First-principles data

[r2SCAN+U] Cu2V2O7 in C2/m: cell volume per atom = 13.1 Å3/atom [expt.: Cu2V2O7 (Fdd2): volume 12.67 Å³/atom (diffraction)]
[r2SCAN+rVV10] C11H9F2N3O2 in P2_1: per-atom electron population of the occupied N(2p) states = 3.1, normalized first moment of the occupied N 2p projected density of states about the VBM = -4.12 eV, per-atom electron population of the occupied F(2p) states = 5.3, normalized first moment of the occupied F 2p projected density of states about the VBM = -5.47 eV
[r2SCAN shifted to the HSE06 gap] Tl3HgZn2F9 in P-3m1: threshold energy for direct absorption of 1 per micrometer = 4.47 eV, calculated blueshift of the absorption onset from the bandgap = 0.07 eV, threshold energy for direct absorption of 10 per micrometer = 4.76 eV, α at 589 nm (direct transitions only) = 0.00 per μm, maximum theoretical PV efficiency for a 0.5-micrometer-thick absorber (direct absorption only) = 0.0 %
[MACE-MPA-0 (machine-learned potential)] PbMgSe2 in P4/mmm (remark: without LO-TO splitting): top zone-centre optical mode = 198 cm^-1
[r2SCAN+rVV10] NbSeS in R3m: effective mass of electrons in the (001) plane = 2.2 m₀, electron m* (∥ c) = 22 m₀
[r2SCAN meta-GGA] ZnAlCrS4 in Imma, absolute temperature 300 K: median MFP of heat-carrying phonons = 170 nm, thermal-conductivity-weighted median phonon group velocity = 3.6 km s⁻¹, median heat-carrier lifetime = 42 ps
[r2SCAN+rVV10] NH4V3O8 in P2_1/m: EFG V_zz (N) = -0.77 ×10²¹ V/m², EFG asymmetry parameter η at the N site = 0.68, magnitude of C_Q(N) = 0.380 MHz, highest-frequency N NQR line = 0.350 MHz
[r2SCAN meta-GGA] La3RhIn in C2/m: cell volume per atom = 31.3 Å3/atom
[r2SCAN+rVV10 with HSE06 band edges] InAsS3 in Cmc21, Sn on In's site, in the growth that favours it most: formation energy (charge +1, Fermi level at VBM) = -0.45 eV, formation energy (charge 0, Fermi level at VBM) = 0.75 eV, formation energy (charge -1, Fermi level at VBM) = 1.49 eV
[r2SCAN+rVV10] Zn2BrCl3 in Pmm2: 11 component of the elastic stiffness tensor in Voigt notation = 64.6 GPa, 12 component of the elastic stiffness tensor in Voigt notation = 3.0 GPa, 13 component of the elastic stiffness tensor in Voigt notation = 14.1 GPa, 22 component of the elastic stiffness tensor in Voigt notation = 60.6 GPa, 23 component of the elastic stiffness tensor in Voigt notation = 13.5 GPa, 33 component of the elastic stiffness tensor in Voigt notation = 20.5 GPa
[r2SCAN+rVV10] hexagonal Pt2Ge (10-10)/fcc Cu (110) stack: interface separation energy = 3.18 J/m2, shortest distance across the interface = 2.28 Å, work function of Pt2Ge minus that of Cu = 0.542 eV
[r2SCAN meta-GGA] Mn2GaAl in Pmmm: net magnetization = 0.00 μB per atom
[SCAN+rVV10] D019 Fe3Sn in P63/mmc, Cd substituting for Fe, 1 in 18: DOS within ~0.4 eV of E_F = 0.562 states/eV per atom, spin polarisation of the electronic states near the Fermi level = -35.46 %, total spin moment per cell = 45.73 μ_B, largest atomic spin magnetic moment = 2.786 μ_B
[r2SCAN with HSE06 band edges] β-La2WO6 in P212121, Zr on La's site, site 4a at 0.07 0.08 0.92 (remark: further charges may be stable): full width at half maximum of the emission band at 300 K for electron capture at charge +2 = 0.72 eV
[r2SCAN+U] FeAlTiO5 in Cmc2_1: calculated direct gap E_g^dir = 2.83 eV
[r2SCAN meta-GGA] BaAlF6 in R-3m: average interband contribution to Im(ε) in the 800–2500 nm range = 2.6
[r2SCAN meta-GGA] Hf3Ni2Pd2As4 in Pm: calculated band gap in the presence of spin-orbit coupling = 0.00 eV
[r2SCAN meta-GGA] low-temperature monoclinic BaBiO3 in P2_1/c, absolute temperature 300 K: median MFP of heat-carrying phonons = 1.3 nm, thermal-conductivity-weighted median phonon group velocity = 1.8 km s⁻¹, median heat-carrier lifetime = 1.2 ps
[r2SCAN meta-GGA] Y4AlSi4 in C2/m: 11 component of the elastic stiffness tensor in Voigt notation = 194 GPa, 12 component of the elastic stiffness tensor in Voigt notation = 52.1 GPa, 13 component of the elastic stiffness tensor in Voigt notation = 32.6 GPa, 22 component of the elastic stiffness tensor in Voigt notation = 160 GPa, 23 component of the elastic stiffness tensor in Voigt notation = 60.7 GPa, 33 component of the elastic stiffness tensor in Voigt notation = 185 GPa
[r2SCAN+U] Bi12CoO20 in I23: absolute difference between majority- and minority-spin VBM energies = 0.24 eV, absolute difference between majority- and minority-spin CBM energies = 1.30 eV
[HSE06 hybrid DFT] 2H-WS2 in P6_3/mmc, Ni at an interstitial site (Ni_{i}) (remark: further charges may be stable): donor level (+/0) above E_v = 0.45 eV, donor level (+/0) below E_c = 1.14 eV
[r2SCAN meta-GGA] La4YMg3 in P4/mmm: Bader volume averaged over La sites = 34.0 Å^3, Bader volume averaged over Y sites = 37.2 Å^3, Bader volume averaged over Mg sites = 29.7 Å^3
[r2SCAN meta-GGA] PbB4O7 in Pmn21 (remark: signs depend on the cell's orientation): r13 (ionic) = 2.00 pm/V, r33 (ionic) = 3.02 pm/V, r42 (ionic) = 1.76 pm/V, r23 (ionic) = 1.46 pm/V, r51 (ionic) = 0.75 pm/V
[r2SCAN+SOC] ordered Hg0.5Zn0.5S in Pmn2_1, p-type transport (remark: The undoped crystal's own electrons and holes change the coefficient by 10 μV/K or more up to 10¹⁸ per cm³ at 900 K, and the second set's often at heavier doping and lower temperature too. Those values hang on the gap, and on giving electrons and holes the same relaxation time. r2SCAN usually makes a gap too narrow. HSE06 gives these bands a gap of 1.48 eV): Seebeck coefficient at 600 K and a carrier concentration of 1e+18 cm⁻³ = 621 μV/K, Seebeck coefficient at 600 K and a carrier concentration of 1e+19 cm⁻³ = 424 μV/K, Seebeck coefficient at 600 K and a carrier concentration of 1e+20 cm⁻³ = 231 μV/K, Seebeck coefficient at 600 K and a carrier concentration of 1e+21 cm⁻³ = 92 μV/K
[r2SCAN meta-GGA] Fe2Pt3Pd2 in C2/m, parallel spin alignment: net magnetization = 1.14 μB per atom
[r2SCAN meta-GGA] Sc4CuAuC2 in P-6m2: Bader volume averaged over Sc sites = 10.5 Å^3, Bader volume averaged over Cu sites = 24.4 Å^3, Bader volume averaged over Au sites = 27.9 Å^3, Bader volume averaged over C sites = 17.9 Å^3
[HSE06 hybrid DFT] CeGdSe4S2 in Amm2: calculated VBM–CBM gap = 0.00 eV
[r2SCAN+U] CuTi3Sn2(PO4)6 in P1: per-atom electron population of the occupied Sn(5p) states = 0.9, normalized first moment of the occupied Sn 5p projected density of states about the VBM = -3.07 eV, per-atom electron population of the occupied P(3p) states = 1.0, normalized first moment of the occupied P 3p projected density of states about the VBM = -5.57 eV, per-atom electron population of the occupied O(2p) states = 5.0, normalized first moment of the occupied O 2p projected density of states about the VBM = -3.34 eV
[r2SCAN+rVV10] C4H14F6N2O6P2U2 in P2_1/c: Bader volume averaged over F sites = 14.6 Å^3
[r2SCAN+SOC] Ba2Y2O5 in C2/m, electrons: maximum PF/τ at 300 K = 7.2 ×10¹⁰ W/(m K² s), maximum PF/τ at 600 K = 20 ×10¹⁰ W/(m K² s), maximum PF/τ at 900 K = 35 ×10¹⁰ W/(m K² s)
[r2SCAN+D3] amorphous Ga13Ge24Te25.2S37.8 (at.%) (remark: a learned potential made the glass): per-atom formation energy = -0.269 eV per atom
[HSE06+D3(BJ)] Hf2Sn3S4Se6 in P3m1, -0.75% equibiaxial strain in (0001): calculated min. direct gap = 1.723 eV